1. wolframite InTaO4 (space group P2/c): DD-r2SCANH with spin-orbit coupling energy by which the lowest direct gap exceeds the band gap with the DD-r2SCANH functional 0.17 eV
2. cubic PtZnSn (space group F-43m, No. 216), wavelength: 633, thickness: 10: GGA-PBEsol lowest of the three principal plasma energies 7.94 eV, intermediate principal plasma energy normalized to the largest 1, optical reflectivity at a wavelength of 633 nm 81 %, negative of the ratio of the real to the imaginary part of the permittivity at 633 nm 2.32, lightness in CIE L*a*b* colour space 83, a* (CIE 1976 L*a*b*) 8
3. tetragonal Pd<sub>4</sub>ZnAl<sub>3</sub> (space group P4/mmm, No. 123): r²SCAN E<sub>f</sub> -0.82 eV/atom
4. RePt (space group Pmma): GGA-PBEsol v<sub>t</sub> (polycrystal) 2.619 km/s, θ<sub>D</sub> from elastic constants 357.1 K
5. trigonal RbSrPt<sub>2</sub>As<sub>2</sub> (space group P-3m1, No. 164): r²SCAN theoretical density 7.61 g/cc, decomposition energy ΔE<sub>d</sub> (compound minus competing phases) 77 meV atom⁻¹, cohesive energy per atom 4.09 eV/atom, DOS at E<sub>F</sub> 0.80 per eV per atom
6. triclinic Tl<sub>4</sub>Bi<sub>3</sub>Cu<sub>3</sub>O<sub>8</sub> (space group P1, No. 1): HSE calculated energy gap 1.81 eV
7. BaMn2O3 (space group Immm), double counting: following, kelvin: 600: PBEsol+DMFT at 600 K, paramagnetic calculated energy gap of the paramagnetic state from dynamical mean-field theory 2.6 eV, DMFT long-time local moment along one axis in the paramagnetic state, maximum over sites 4.8 Bohr magnetons, maximum instantaneous local moment along a single axis (DMFT) 4.83 Bohr magnetons
8. hexagonal Os<sub>2</sub>Rh (space group P6<sub>3</sub>/mmc, No. 194): time-dependent LDA position of the main maximum of −Im(1/ε) in TD-DFT 31.9 eV
9. YTiGe (space group P4/nmm): r²SCAN Drude ħω_p (rms average over x, y and z) 2.519 eV, in-plane Drude plasma frequency 2.786 eV, ω<sub>p</sub> ∥ c 1.875 eV, ρ × λ (directional average) 21.29 10⁻¹⁶ Ω m², ρλ figure of merit for basal-plane transport 17.62 10⁻¹⁶ Ω m², ρ × λ parallel to the c axis 36.52 10⁻¹⁶ Ω m²
10. Tl2NiMnO6 (space group R3): r2SCAN+U smallest energy separation to the next band among states near the valence band maximum 0.00 eV, effective hole mass m<sub>h</sub>* along the direction of smallest mass 2.86 mₑ, hole effective mass in the heaviest direction 8.32 mₑ, separation ΔE between the top valence band and the next lower band at the hole band edge 0.12 eV
11. AlBO3 (space group C2/c): GGA-PBEsol total magnetic moment per atom 0.00 μB/atom
12. monoclinic YCl<sub>3</sub> (space group C2/m, No. 12): r2SCAN+D4 average volume per atom 30.8 Å^3/atom [experiment: volume = 31.05 Å³/atom (diffraction)]
13. rhombohedral ordered Ga<sub>0.5</sub>Al<sub>1.5</sub>Se<sub>3</sub> (space group R-3, No. 148): SevenNet-l3i5 (machine-learned potential) Voigt–Reuss–Hill shear modulus 21.95 GPa, Hill-averaged Young's modulus 57.64 GPa, elastic tensor component C<sub>11</sub> 106.3 GPa, elastic tensor component C<sub>12</sub> 48.88 GPa, elastic tensor component C<sub>13</sub> 25.00 GPa, elastic tensor component C<sub>33</sub> 70.70 GPa
14. K2Mg2Si2O7 (space group P-31m): r2SCAN+rVV10 lowest zone-center optical phonon frequency 141 cm-1, maximum zone-center phonon frequency with LO-TO splitting 1022 cm-1
15. Na2Te (space group Fm-3m), at 4 GPa: GW (G0W0@LDA) calculated energy gap 3.83 eV
16. tetragonal Cr<sub>2</sub>Rh<sub>4</sub>ZnGe (space group P4/mmm, No. 123): GGA-PBE largest atom-resolved magnetic moment 2.56 Bohr magnetons, magnetization 0.00 T, abs((N_↑ − N_↓)/(N_↑ + N_↓)) at E<sub>F</sub> 0.0 %, energy of the lowest non-ferromagnetic order relative to the ferromagnetic state -35 meV per magnetic atom
17. cubic CdPd(CN)<sub>6</sub> (space group Fm-3m, No. 225): r²SCAN theoretical density 1.89 g/cc, decomposition energy ΔE<sub>d</sub> (compound minus competing phases) 529 meV atom⁻¹, cohesive energy per atom 5.23 eV/atom [experiment: density = 1.92 g/cm³ (cubic Prussian blue analog)]
18. half-Heusler LiAlGe: r²SCAN theoretical density 3.33 g/cc, decomposition energy ΔE<sub>d</sub> (compound minus competing phases) -153 meV atom⁻¹, cohesive energy per atom 3.37 eV/atom
19. Cs2HfF6 (space group Fm-3m): HSEsol E<sub>f</sub> -3.57 eV/atom
20. rhombohedral Ba<sub>9</sub>Ni (space group R3m, No. 160): r²SCAN average volume per atom 59.5 Å^3/atom
21. tetragonal Cs<sub>2</sub>AgCuI<sub>4</sub> (space group P-4m2, No. 115): r2SCAN+rVV10 lowest optic-mode frequency ω<sub>opt</sub>,min 25 cm-1, maximum zone-center phonon frequency with LO-TO splitting 136 cm-1, ν(Cu) for oscillation in unison with its own images 99 cm-1
22. triclinic ZnNiSb<sub>2</sub>F<sub>16</sub> (space group P-1, No. 2): HSE calculated minimum direct band gap 2.35 eV
23. monoclinic Mg<sub>2</sub>H(BH<sub>4</sub>)<sub>3</sub> (space group C2, No. 5): r2SCAN, harmonic lowest zone-center optical phonon frequency from r2SCAN (imaginary modes shown as negative) 70 cm-1, r2SCAN maximum zone-center phonon frequency without the nonanalytic correction 2458 cm-1, r2SCAN minimum phonon frequency ω<sub>min</sub> over cell-doubling modes (< 0 if imaginary) 11 cm-1, most negative vibrational frequency with the r2SCAN meta-GGA (0 if all frequencies are real) 0 cm-1, highest lattice vibrational frequency from the r2SCAN meta-GGA 2465 cm-1, r2SCAN phonon frequency averaged over all modes 1067 cm-1
24. GeS2 (space group P42/nmc), sheet, 2 layers: PBE+D3(BJ) cleavage energy 0.32 J m-2